Ba2CuO2Cl (R-3m, #166), conduction-band electrons
functional: HSE06 + spin-orbit coupling
Seebeck coefficient at 300 K and a carrier concentration of 1e+18 cm⁻³: -632 μV/K
Seebeck coefficient at 300 K and a carrier concentration of 1e+19 cm⁻³: -434 μV/K
Seebeck coefficient at 300 K and a carrier concentration of 1e+20 cm⁻³: -242 μV/K
Seebeck coefficient at 300 K and a carrier concentration of 1e+21 cm⁻³: -79 μV/K

Sr3GeO (Pnma, #62), germanium-site boron
functional: r2SCAN+rVV10 with HSE06 band edges
ε(0/-) − Ev: 0.33 eV
Ec − ε(0/-): 0.41 eV

Sr2ZnRuO5 (Cmc21, #36)
functional: DFT-r2SCAN
modulus of rigidity: 50.7 GPa
elastic modulus: 129 GPa
lateral contraction ratio ν: 0.27
mass density: 5.94 g/cm³
bulk modulus −V(∂P/∂V): 91.8 GPa
universal anisotropy factor AU: 1.1

BaCuScTeSe2 (Cmcm, #63)
functional: r2SCAN+rVV10
energy above the convex hull: 40 meV/atom
cohesion energy: 4.66 eV per atom
mass density: 5.64 g/cm³
SOC-corrected formation energy: -1.579 eV per atom

β-MnS
functional: derived from the RPA on a second structure type (on r2SCAN's orbitals)
abs(ΔE_RPA) relative to the B1 phase: 19 meV/atom

Cs2Na2HfTe4 (C222, #21)
functional: r2SCAN+D3(BJ)
⟨ε∞⟩: 3.956
isotropically averaged refractive index n(λ → ∞): 1.989

CaGeO3 (I41/a, #88)
functional: DFT-r2SCAN
mass density: 4.41 g/cm³
energy above the convex hull of competing phases: -9 meV/atom
cohesion energy: 5.43 eV per atom
experimental value: density 4.44 g/cm³ (garnet)

Rb2TeBr2Cl4 (I4/m, #87)
functional: r2SCAN+rVV10
VBM-referenced center of mass of the occupied Br 4p partial DOS: -1.82 eV
number of electrons in occupied 3p states per Cl atom: 5.5
VBM-referenced center of mass of the occupied Cl 3p partial DOS: -2.28 eV

TiRe (Pm-3m, #221)
functional: DFT-r2SCAN
number of electrons in occupied 3d states per Ti atom: 2.9
Ti 3d-band center vs. EF (occupied states): -1.76 eV
number of electrons in occupied 5d states per Re atom: 6.1
Re 5d-band center vs. EF (occupied states): -2.02 eV

Cs2Sb2OF10 (P2/c, #13)
functional: DFT-r2SCAN
average atomic basin volume of cesium from Bader analysis: 35.9 Å3
average atomic basin volume of antimony from Bader analysis: 8.3 Å3
average atomic basin volume of oxygen from Bader analysis: 15.6 Å3
average atomic basin volume of fluorine from Bader analysis: 16.4 Å3

Li4CoSiO6 (C2, #5)
functional: r2SCAN+U
electron effective mass at 17° from the normal to the bc plane: 7.4 m_e
me*[010]: 23 m_e
me* at 17° from c: 25 m_e

Ga2Al4Sb3As3 (P3m1, #156)
functional: r2SCANh
calculated smallest valence-to-conduction band gap at the same k-point: 1.178 eV

In2VCl2F2 (C2/m)
functional: r2SCAN+U+rVV10
monolayer thickness between outermost atomic centers: 3.68 Å
centre-to-centre layer separation in the crystal: 6.73 Å
minimum interatomic separation between neighbouring layers: 3.72 Å

Gd2Zr2O7 (C2/m, #12), 600 K
functional: DFT-r2SCAN
cubic anharmonicity of the forces at classical thermal amplitudes as a percentage of the harmonic term: 21
four-phonon share of heat-carrying phonon scattering in per cent: 21
percentage contribution of tunneling to thermal conductivity: 20

Hf2PdSi2 (P4/mbm)
functional: DFT-r2SCAN
R at λ = 450 nm: 46 %
R at λ = 550 nm: 46 %
R at λ = 633 nm: 50 %
R at λ = 650 nm: 51 %

GdTbO2S (P3m1, #156)
functional: DFT-HSE06
remark: 4f levels left out
calculated minimum direct band gap: 4.26 eV

MnGeO (Imm2, #44)
functional: DFT-r2SCAN
maximum phonon wavenumber: 509 cm-1
mean phonon frequency: 210 cm-1
TD derived from the average phonon frequency: 402 K
largest phonon DOS gap: 0 cm-1
zero-point energy: 39.0 meV/atom
isochoric specific heat capacity (298 K): 0.470 J g⁻¹ K⁻¹

Ta4PtSi (P4/mcc, #124)
functional: DFT-r2SCAN
resistivity–mean free path product along the worst axis: 20.7 ×10⁻¹⁶ Ω m²

Zn5Te4S (Imm2, #44)
functional: r2SCAN and r2SCAN+rVV10
electronic dielectric constant: 7.48
phonon contribution to the static permittivity: 2.82
refr. index: 2.73
optical anisotropy Δn: 0.016
reflectance in the transparent region below the gap: 0.216
electronic polarizability: 42.7 Å³ per formula unit

crawfordite (Na3Sr(CO3)(PO4))
functional: DFT-HSE06
electronic dielectric constant: 2.37
refr. index: 1.54
optical anisotropy Δn: 0.038
reflectance in the transparent region below the gap: 0.045
electronic polarizability: 12.3 Å³ per formula unit
experimental value: refractive index 1.565 (crawfordite, at 589 nm, greatest principal value)

CdZn4Se4S (Imm2), Li on Cd's site, in the growth that favours it most
functional: r2SCAN with HSE06 band edges
remark: further charges may be stable
formation energy at the VBM for charge state +1: 1.57 eV
formation energy at the VBM for charge state 0: 0.85 eV
formation energy at the VBM for charge state -1: 1.08 eV

beta-La, (111)-oriented surface, La-terminated, with La beneath
functional: DFT-r2SCAN
electron work function: 3.23 eV
experimental value: La (P63/mmc): work function 3.5 eV (photoelectric measurement)

Sc4IrAl (F-43m)
functional: DFT-r2SCAN
electron count per formula unit in the interstitial region: 0.11

Zn6Hg2S6TeSe (Imm2, #44), (001) in-plane biaxial strain of +0.8%
functional: Stillinger-Weber (force field)
volume: 22.7 Å³ per atom

V2MoPd (P4/nmm, #129)
functional: DFT-PBEsol
lowest zone-center optical phonon frequency (negative if imaginary): 53.65 cm-1
ρph(300 K) in the ab plane: 18.79 micro-ohm cm
phonon-limited resistivity along the c axis at 300 K: 33.77 micro-ohm cm
λep: 0.436
electron mean free path λ (300 K): 6.361 nm

Zr8W (I4/mmm), +1% biaxial strain in the (001) plane
functional: DFT-r2SCAN
strain perpendicular to the (001) plane: -1.134 %

InGaZnO4 (P2/m, #10), vacancy on the oxygen sublattice adjacent to zinc-site lithium, alloy with ordered site occupancy
functional: DFT-HSE06
ε(+/-) − Ev: 2.86 eV
Ec − ε(+/-): 0.12 eV

orthorhombic Co2Si(101) deposited on orthorhombic AgCuS(110)
functional: r2SCAN+rVV10
smallest cross-interface atomic separation: 2.21 Å
interface dipole: -0.0808 eV

BaSr3Ge2 (Pmc21, #26)
functional: DFT-r2SCAN
1D u_rms(Ba) at 0 K: 0.046 Å
1D u_rms(Sr) at 0 K: 0.049 Å
1D u_rms(Ge) at 0 K: 0.050 Å

MgO (P63mc, #186)
functional: DFT-r2SCAN
energy above the convex hull: 135 meV/atom
cohesion energy: 5.11 eV per atom
mass density: 2.82 g/cm³
experimental value: MgO (Fm-3m): cohesive energy 239 kcal/mol; MgO (magnesia, Fm-3m): density 3.58 g/cm³

BiGaO3 (R3c, #161)
functional: DFT-r2SCAN
max. EO coefficient rij: 14.6 pm/V
largest product of the cubed refractive index and the Pockels coefficient: 188 pm/V
maximum electro-optic figure of merit n³r/ε (ε along the field): 5.75 pm/V

K3In(IO3)6 (P-1, #2)
functional: DFT-r2SCAN
bulk modulus divided by modulus of rigidity: 1.41
longitudinal wave velocity: 3.59 km s⁻¹
transverse sound velocity: 2.17 km s⁻¹
average sound velocity: 2.40 km s⁻¹
T_Debye: 279 K
minimum lattice thermal conductivity: 0.67 W m⁻¹ K⁻¹